crystal & space group & functional & remark & result & observed \\
\hline
Gd3Ni2 & Pnma & PBE & - & largest atomic magnetic moment 6.96 Bohr magnetons; J$_{s}$ 0.00 T; absolute spin polarisation at the Fermi level 0.0 %; magnetic energy difference ΔE = E$_{other}$ − E$_{FM}$ (lowest-energy other order) -8 meV per magnetic atom & Gd3Ni2 (C2/m): net moment = 4.2 μB/atom (at 5 K, by magnetisation, on a polycrystal) \\
PdMg$_{2}$Eu & #63 & PBE & - & largest atomic magnetic moment 6.76 Bohr magnetons; J$_{s}$ 0.87 T; absolute spin polarisation at the Fermi level 23 %; magnetic energy difference ΔE = E$_{other}$ − E$_{FM}$ (lowest-energy other order) -3 meV per magnetic atom & - \\
RbCoF4 & P4/mbm & r²SCAN+U & - & largest atomic magnetic moment 3.09 Bohr magnetons; J$_{s}$ 0.00 T; magnetic energy difference ΔE = E$_{other}$ − E$_{FM}$ (lowest-energy other order) -83 meV per magnetic atom & - \\
RuVP & #62 & r²SCAN & - & largest atomic magnetic moment 1.60 Bohr magnetons; J$_{s}$ 0.00 T; absolute spin polarisation at the Fermi level 0.0 %; magnetic energy difference ΔE = E$_{other}$ − E$_{FM}$ (lowest-energy other order) -80 meV per magnetic atom & - \\
Fe$_{3}$AgSe$_{5}$ & #1 & r²SCAN & - & largest atomic magnetic moment 3.45 Bohr magnetons; J$_{s}$ 0.00 T; magnetic energy difference ΔE = E$_{other}$ − E$_{FM}$ (lowest-energy other order) -462 meV per magnetic atom & - \\
MnZnTe$_{2}$ & #115 & r²SCAN & - & largest atomic magnetic moment 4.34 Bohr magnetons; J$_{s}$ 0.00 T; magnetic energy difference ΔE = E$_{other}$ − E$_{FM}$ (lowest-energy other order) -71 meV per magnetic atom & - \\
GdPdSb & P63mc & r²SCAN & the magnetic order is undecided & largest atomic magnetic moment 7.07 Bohr magnetons; J$_{s}$ 0.00 T; absolute spin polarisation at the Fermi level 0.0 %; magnetic energy difference ΔE = E$_{other}$ − E$_{FM}$ (lowest-energy other order) -3 meV per magnetic atom & - \\
KCoF3 & Pm-3m & r²SCAN+U & - & largest atomic magnetic moment 2.63 Bohr magnetons; J$_{s}$ 0.00 T; magnetic energy difference ΔE = E$_{other}$ − E$_{FM}$ (lowest-energy other order) -48 meV per magnetic atom & KCoF3 (phase not stated): ordered moment = 3.3 μB (for Co, 4.2 K) \\
Mn$_{3}$Gd$_{3}$Cl & #187 & PBE & - & largest atomic magnetic moment 7.16 Bohr magnetons; J$_{s}$ 1.55 T; absolute spin polarisation at the Fermi level 29 % & - \\
LiCuO2 & P3m1 & r²SCAN & - & largest atomic magnetic moment 1.01 Bohr magnetons; J$_{s}$ 0.00 T; magnetic energy difference ΔE = E$_{other}$ − E$_{FM}$ (lowest-energy other order) -10.2 meV per magnetic atom & - \\
LaMnPt & Pnma & r²SCAN & - & largest atomic magnetic moment 4.13 Bohr magnetons; J$_{s}$ 0.00 T; absolute spin polarisation at the Fermi level 0.0 %; magnetic energy difference ΔE = E$_{other}$ − E$_{FM}$ (lowest-energy other order) -11 meV per magnetic atom & - \\
Os$_{2}$CaLi$_{2}$O$_{7}$ & #139 & r²SCAN & - & largest atomic magnetic moment 1.05 Bohr magnetons; J$_{s}$ 0.00 T & - \\
Mn$_{12}$F$_{23}$ & #1 & r²SCAN+U+rVV10 & - & largest atomic magnetic moment 4.27 Bohr magnetons; J$_{s}$ 0.00 T; magnetic energy difference ΔE = E$_{other}$ − E$_{FM}$ (lowest-energy other order) -12 meV per magnetic atom & - \\
Mo$_{2}$Rb$_{3}$Br$_{9}$ & #160 & r²SCAN+U+rVV10 & - & largest atomic magnetic moment 2.22 Bohr magnetons; J$_{s}$ 0.00 T; magnetic energy difference ΔE = E$_{other}$ − E$_{FM}$ (lowest-energy other order) -38 meV per magnetic atom & - \\
U2Fe2Sn & P4/mbm & r²SCAN & - & largest atomic magnetic moment 2.12 Bohr magnetons; J$_{s}$ 0.14 T & - \\
MnLi$_{2}$Se$_{2}$ & #166 & r²SCAN+rVV10 & - & largest atomic magnetic moment 4.26 Bohr magnetons; J$_{s}$ 0.00 T; magnetic energy difference ΔE = E$_{other}$ − E$_{FM}$ (lowest-energy other order) -83 meV per magnetic atom & - \\